Sr4RhBr5 (C2/m) by r²SCAN+rVV10 => calculated direct gap Eg^dir 1.15 eV
Ga2SrTe4 (I4/m, no. 87) by HSE06 => calculated direct gap Eg^dir 1.81 eV, calculated fundamental gap including spin–orbit effects 0.85 eV, calculated smallest same-k valence-to-conduction gap with SOC 1.79 eV; vs expt.: Ga2SrTe4 (I4/mcm): band gap 0.93 eV (powder, 295 K, diffuse reflectance)
ULiRbTe3 (P21/m, no. 11) by HSE06 => calculated direct gap Eg^dir 1.55 eV
C3H9Cl3GaSb (Pnma) by r²SCAN+rVV10 => calculated direct gap Eg^dir 4.73 eV, calculated fundamental gap including spin–orbit effects 4.73 eV